DFT results

formula & symmetry & system & experimental value & theory & remark & result \\
\hline
tau-Co23B6 & - & - & - & r2SCAN meta-GGA & - & density 8.48 g/cm³; cohesive energy 5.09 eV/atom; states at Fermi level 0.76 per eV per atom \\
rubidium copper tantalum selenide (Rb2CuTaSe4) & Fddd & point defect Va_Ta, at the allowed chemical potentials that minimize its formation energy & - & r2SCAN+rVV10 with HSE06 band edges & further charges may be stable & formation energy with Fermi level at valence band top (charge -3) 8.73 eV \\
post-perovskite CaRhO3 & - & - & - & r2SCAN meta-GGA & - & vibrational free energy (50 K) 66 meV/atom; vibrational free energy (100 K) 65 meV/atom; vibrational free energy (200 K) 58 meV/atom; vibrational free energy (298 K) 44 meV/atom; vibrational free energy (600 K) -36 meV/atom; vibrational free energy (1000 K) -199 meV/atom \\
Au(111) on PbF2(111) (fluorite structure) & - & - & - & r2SCAN+rVV10 with HSE06 band edges & - & electron barrier 3.06 eV \\
lanthanum bismuth silver sulfide (LaBi4AgS8) & R3m & - & - & PET-OMat-S (machine-learned potential) & - & elastic constant C44 7.25 GPa; Poisson's ratio (Hill average) 0.396; longitudinal speed of sound in a polycrystal 3.270 km/s; transverse speed of sound in a polycrystal 1.355 km/s; elastic Debye temperature 147.7 K \\
cesium mercury antimonide (CsHgSb) & R3m & - & - & DFT-LDA & doubtful: it includes the strain energy of another functional's geometry & formation energy -0.34 eV per atom \\
intermetallic Nb2Sn & Cmmm & - & - & r2SCAN+rVV10 & - & volume 18.9 Å³ per atom \\
Mg3STe2 & P-3m1 & +2% biaxial strain in the (10-10) plane, other dimensions held & - & HSE06 hybrid DFT & - & mean distance to the nearest neighbour 2.832 Å; shortest distance from Te to its first shell of neighbours 2.940 Å; longest distance from Te to its first shell of neighbours 2.956 Å \\
yttrium copper scandium oxide (YCu2ScO4) & P-3m1 & - & - & r2SCAN meta-GGA & - & bulk over shear modulus 3.42; longitudinal sound speed 6.27 km/s; transverse sound speed 2.88 km/s; mean sound speed 3.24 km/s; Debye temperature 400 K; minimum lattice thermal conductivity 1.1 W/(m K) \\
intermetallic Pt7Au & Fm-3m & - & - & r2SCAN meta-GGA & - & elastic constant (C11) 301 GPa; elastic constant (C12) 233 GPa; elastic constant (C44) 72.9 GPa \\
intermetallic BaYIn & P4/nmm & - & - & r2SCAN meta-GGA & - & colour CIELAB (L*) 75; colour CIELAB (a*) -2; colour CIELAB (b*) 3; colour CIELAB (C*) 4 \\
Al4PAsSb2 & R3m & +3.6% shear strain between [1-100] and [11-20] & - & CAM-B3LYP+SOC & - & computed smallest direct gap 3.544 eV; energy relative to the unstrained cell 4.833 meV/atom; shear stress 1.696 GPa \\
Pnma SrCaGe(001) on Cmcm Ta3N5(001) & - & - & - & r2SCAN+rVV10 with HSE06 band edges & - & valence offset (film less substrate) 1.99 eV; conduction offset (film less substrate) 0.607 eV \\
Ag8SeCl6 & R-3 & - & - & r2SCAN + spin-orbit coupling & - & valence spin splitting 0.00 meV; valence spin splitting coefficient α 0.00 eV Å; conduction spin splitting 0.00 meV; conduction spin splitting coefficient α 0.00 eV Å \\
rubidium hexafluororuthenate(V) & R-3m & - & - & HSE06 hybrid DFT & - & electronic permittivity 2.28; refractive index 1.51; birefringence 0.028; reflectance below the gap 0.041; electronic polarisability 9.25 Å³ per formula unit \\
intermetallic Ba5Sr2Au4 & C2/m & - & - & r2SCAN meta-GGA & - & volume 39.7 Å³ per atom \\
intermetallic Pt2AuAl & P4/mmm & - & - & MACE-MPA-0 (machine-learned potential) & - & volume 15.6 Å³ per atom \\
strontium magnesium zinc silicide (SrMgZn2Si2) & P-3m1 & (11-20) surface, 6.3 Å thick layer & - & HSE06 hybrid DFT & - & density of states within about 0.2 eV of the Fermi level 0.261 states/eV per atom \\
ZnIn2S2Se2 & P1 & under an applied pressure of 8 GPa & - & r2SCAN meta-GGA & - & lowest optical phonon at the zone centre (negative if imaginary) 70.93 cm⁻¹ \\
CdOsO4 & Cmmm & - & - & r2SCAN meta-GGA & - & density 8.15 g/cm³; energy above competing phases 44 meV/atom; cohesive energy 4.57 eV/atom \\
intermetallic Zn4AuCu & P4/mmm & - & - & PET-MAD-S 1.6 (machine-learned potential) & - & volume 14.1 Å³ per atom \\
lanthanum cobalt copper germanide (LaCoCuGe2) & I-4m2 & - & - & r2SCAN meta-GGA & - & plasma frequency 4.55 eV; rms Fermi velocity 6.61 ×10⁵ m/s; resistivity times mean free path 16.5 ×10⁻¹⁶ Ω m²; lowest plasma frequency 4.33 eV; highest plasma frequency 4.96 eV; resistivity times mean free path along best axis 14.4 ×10⁻¹⁶ Ω m² \\
intermetallic IrPt3 & Pm-3m & - & - & r2SCAN meta-GGA & - & resistivity at 300 K 9.1 μΩ cm \\
calcium palladium platinum germanide (Ca2Pd3PtGe4) & P-4m2 & - & - & r2SCAN meta-GGA & - & states at Fermi level with spin-orbit coupling 0.45 per eV per atom \\
Ge8SiC & Imm2 & -3.6% (001) biaxial strain, out-of-plane dimension fixed & - & PET-OMAD-S (machine-learned potential) & - & lowest optical phonon at the zone centre (negative if imaginary) 48.75 cm⁻¹ \\
intermetallic V3Fe2Pt3 & Immm & - & - & r2SCAN meta-GGA & - & field gradient Vzz (Fe) 0.90 ×10²¹ V/m²; field gradient's asymmetry (Fe) 0.61 \\
intermetallic Y2MgRu2 & P4/mbm & - & - & r2SCAN meta-GGA & - & net magnetic moment 0.06 μB per atom \\
Sr2AsBr & R-3m & (0001) plane strained biaxially by +1.2% & - & WC & - & energy relative to the unstrained cell 1.800 meV/atom; mean in-plane stress, positive in tension 0.734 GPa \\
zirconium iron silicide (Zr2Fe3Si) & P63/mmc & - & - & r2SCAN meta-GGA & - & reflectance (450 nm) 55 %; reflectance (550 nm) 58 %; reflectance (633 nm) 60 %; reflectance (650 nm) 60 % \\
CsNi(CN)2Cl & I4/mmm & - & - & HSE06 hybrid DFT & - & computed least direct gap 4.19 eV \\
amorphous 79ZnO-21GeO2 (mol%) & - & - & - & r2SCAN+rVV10 & a learned potential made the glass; this method failed its lab check; its conductivities tend to be low & Allen-Feldman thermal conductivity (100 K) 0.447 W/(m K); Allen-Feldman thermal conductivity (150 K) 0.562 W/(m K); Allen-Feldman thermal conductivity (200 K) 0.634 W/(m K); Allen-Feldman thermal conductivity (250 K) 0.683 W/(m K); Allen-Feldman thermal conductivity (400 K) 0.756 W/(m K); Allen-Feldman thermal conductivity (500 K) 0.778 W/(m K) \\
BiSeBr & P21/m & +3.38% shear strain between [010] and [100] & BiSeBr (Pnma): highest zone-centre phonon = 180 cm⁻¹ (film, Raman) & DFT-LDA & without LO-TO splitting & highest zone-center phonon frequency 185 cm⁻¹ \\